Calculated properties

## Bi₂AlTe₂BrCl₄ (C2/c)
hybrid DFT (HSE06) results
computed electronic band gap: 1.6 eV

## Mg₂C₃ (magnesium carbide) (Pnnm)
DSH results
computed electronic band gap: 3.0 eV

## HgZn₅S₆ (mercury zinc sulfide) (C222)
hybrid DFT (HSE06) results
computed electronic band gap: 2.6 eV

## Ba-Pd-Zn compound BaPdZn₂ (Cmcm), (001) surface plane, 11.3 Å slab
hybrid DFT (HSE06) results
computed electronic band gap: 0.0 eV

## Sc₆AlSnC₂ (scandium aluminum tin carbide) (Fm-3m)
DFT-LDA results
computed electronic band gap: 0.0 eV

## K₂LiInAs₂ (potassium lithium indium arsenide) (Cmce), (010) surface plane, 7.8 Å slab
hybrid DFT (HSE06) results
computed electronic band gap: 1.0 eV

## CsCdMnCl5 (C2/c)
hybrid DFT (HSE06) results
computed electronic band gap: 4.5 eV

## C13H11BrO5 (P-1)
hybrid DFT (HSE06) results
computed electronic band gap: 3.3 eV

## YNb₂Ge₂ (yttrium niobium germanide) (I4/mmm), lattice fixed to that of YV₂Ge₂
DFT (PBEsol) results
computed electronic band gap: 0.0 eV

## Rb₃Pr₂SmO₆ (rubidium praseodymium samarium oxide) (C2/m)
hybrid DFT (HSE06) results
remark: 4f levels left out
computed electronic band gap: 4.8 eV

## Au-In-Sn compound Au₄In₃Sn₃ (P3m1)
DFT (r2SCAN) results
computed electronic band gap: 0.0 eV

## In₂GaAs₂P (Cm)
AM05 results
remark: doubtful: the gap is so narrow that the bands may be crossed or inverted
computed electronic band gap: 0.1 eV

## LaPbH (lanthanum lead hydride) (Cmcm)
hybrid DFT (HSE06) results
computed electronic band gap: 0.0 eV

## Ni₉Al₂Sb (nickel aluminum antimonide) (P4/mmm)
DFT (r2SCAN) results
computed electronic band gap: 0.0 eV

## Ba₂LaTaO₆ (barium lanthanum tantalum oxide) (R-3)
r²SCAN-L results
computed electronic band gap: 3.9 eV

## Rb₂Sc₂TiS₆ (rubidium scandium titanium sulfide) (C2/m)
hybrid DFT (HSE06) results
computed electronic band gap: 2.0 eV

## SrNiO₃ (strontium nickel oxide) (P6₃mc), (11-20) in-plane biaxial strain of -2.25%
SCAN0 results
computed electronic band gap: 4.1 eV

## Mg2CdZn2Se5 (Imm2)
HSEsol results
computed electronic band gap: 2.4 eV

## TlVF₈ (thallium vanadium fluoride) (Amm2), +2% uniaxial strain parallel to [001]
M06-SX results
computed electronic band gap: 3.8 eV

## C4H10Cl4MoO2 (Cc)
hybrid DFT (HSE06) results
computed electronic band gap: 1.7 eV

## RbLuMnTe₃ (rubidium lutetium manganese telluride) (Cmcm)
hybrid DFT (HSE06) results
computed electronic band gap: 2.2 eV

## Y₄PtPTe₂ (P2/m)
r²SCAN+rVV10 results
computed electronic band gap: 0.0 eV

## SnP₂S₆ (R3)
hybrid DFT (HSE06) results
computed electronic band gap: 2.3 eV
experimental value: band gap = 2.3 eV (layered rhombohedral R3, single crystal, UV-Vis-NIR transmission)

## Sc2Ta3Hg2GaB10 (P3m1)
DFT (r2SCAN) results
computed electronic band gap: 0.0 eV